MgAgAlSe3 (Cm) / mBEEF / volume per atom 25.4 Å3/atom
TaAu5 (C2/m), -1.5% (001) biaxial strain / LDA / volume per atom 16.7 Å3/atom
Remeika phase Ca3Rh4Sn13 / r2SCAN / volume per atom 23.2 Å3/atom
olivine lithium iron phosphate / r2SCAN+U / volume per atom 10.4 Å3/atom [experiment: volume = 10.40 Å³/atom (293 K, diffraction)]
Ca2Au7Al12 (P-3) / r2SCAN / volume per atom 18.4 Å3/atom
ScNi2 (Fd-3m) / HSEsol / volume per atom 13.0 Å3/atom [experiment: volume = 13.84 Å³/atom (diffraction)]
NaNi(CO3)2 (R-3) / r2SCAN+U / volume per atom 10.3 Å3/atom
NiIrAs6 (C2/m) / r2SCAN / volume per atom 18.8 Å3/atom
La2AlGe3 (Pmm2) / r2SCAN / volume per atom 23.9 Å3/atom
Zr3Ti2Si3 (P63/mcm) / r2SCAN / volume per atom 17.5 Å3/atom
NbIr3 (Pm-3m), +3% uniaxial strain along [110] / r2SCAN / volume per atom 15.1 Å3/atom [experiment: unstrained NbIr3 (Pm-3m): volume = 14.72 Å³/atom (diffraction)]
Nb8Pb (I4/mmm) / PBEsol / volume per atom 18.2 Å3/atom